Measured properties

## CdAl2Se4 (spinel, Fd-3m, 56 atoms per cell, high-pressure phase, made at 4.5 GPa and 400 C)
Lab-measured results
volume of the unit cell: 1249 Å³, or 22.31 Å³ per atom

## YNi2 (Fd-3m, 24 atoms per cell, diffraction)
Lab-measured results
volume of the unit cell: 368.6 Å³, or 15.36 Å³ per atom